{"compound": "ZnO", "space_group": "F-43m", "system": "+1.5% biaxial strain in the (001) plane", "method": "RPBE", "elastic strain energy [meV per atom]": 1.701, "average of the two in-plane principal stresses (tension taken as positive) [GPa]": 1.429}
{"compound": "orthorhombic LaPdPt2Ag2", "space_group": "Cmmm", "system": "element: La", "method": "PET-MAD, harmonic (on a structure that the potential relaxed and DFT didn't)", "lowest zone-center optical phonon frequency (MLIP, imaginary shown as negative) [cm^-1]": 29, "ML-potential frequency of the top Gamma-point phonon excluding the LO shift [cm^-1]": 246, "lowest cell-doubling zone-boundary phonon frequency (MLIP, imaginary modes shown as negative) [cm^-1]": -22, "imaginary soft-mode frequency from an ML potential (most negative value, 0 if none) [cm^-1]": -22, "highest phonon wavenumber calculated with a machine-learning force field [cm^-1]": 252}
{"compound": "orthorhombic LuIrGa", "space_group": "Pnma", "method": "DFT-r2SCAN", "ρ_calc [g/cm3]": 13.35, "decomposition energy (negative if stable) [meV per atom]": -23, "energy of cohesion [eV/atom]": 5.72, "total DOS at the Fermi energy [per eV per atom]": 0.48}
{"compound": "tetragonal bismuth oxide bromide", "method": "DD-RSH-CAM with spin-orbit coupling", "calculated E_g^dir − E_g (DD-RSH-CAM) [eV]": 0.21}
{"compound": "orthorhombic Ca2Cu", "space_group": "Pnma", "method": "DFT-r2SCAN", "magnetic moment per atom [μB per atom]": 0.0}
{"compound": "orthorhombic Ti4CS", "space_group": "F222", "method": "DFT-PBEsol", "atomic volume [Å³/atom]": 15}
{"compound": "orthorhombic Mg2RuH4", "space_group": "Cmcm", "method": "DFT-r2SCAN", "atomic volume [Å³/atom]": 10, "experiment": "volume = 10.00 Å³/atom (diffraction)"}
{"compound": "trigonal lithium gallium sulfide", "space_group": "P-3m1", "system": "(10-10) surface, 9.2 Å thick", "method": "HSE06@PBE", "calculated band-gap energy [eV]": 2.4, "experiment": "bulk LiGaS2 (Pna21): band gap = 4.15 eV"}
{"compound": "WGeSi", "space_group": "Fdd2", "method": "DFT-PBEsol", "lowest zone-center optical phonon frequency (negative if imaginary) [cm^-1]": 127.7}
{"compound": "triclinic ScP3O8F2", "space_group": "P1", "method": "DFT-r2SCAN", "enthalpy of formation [eV/atom]": -2.8}
{"compound": "monoclinic KLiBeF4", "space_group": "C2/c", "method": "r2SCAN+rVV10", "enthalpy of formation [eV/atom]": -3.3}
{"compound": "CaB2C2", "space_group": "P4/mbm", "method": "DFT-r2SCAN", "atomic volume [Å³/atom]": 11}
{"compound": "SnSe:Na ([Na] = 10^18.2 cm⁻³, growth temperature 400 °C, anion share 1)", "method": "VASP (PBEsol with hybrid band edges)", "log10 hole carrier concentration (cm-3)": 18.65, "log10 of the compensating charge density in cm⁻³": 12.66, "log10 concentration at the solubility limit (at./cm³)": 19.78, "chemical-potential supersaturation [eV]": -0.374}
{"compound": "PrAcI6", "space_group": "P-6", "method": "DFT-r2SCAN", "enthalpy of formation [eV/atom]": -1.7}
{"compound": "CdI2-type ferrous bromide", "space_group": "P-3m1", "method": "DFT-PBE", "atomic volume [Å³/atom]": 29, "experiment": "volume = 25.63 Å³/atom (293 K, diffraction)"}
{"compound": "trigonal Si4BC4S", "space_group": "P3m1", "method": "r2SCAN+rVV10", "ρ_calc [g/cm3]": 3.05, "decomposition energy (negative if stable) [meV per atom]": 15, "energy of cohesion [eV/atom]": 6.29}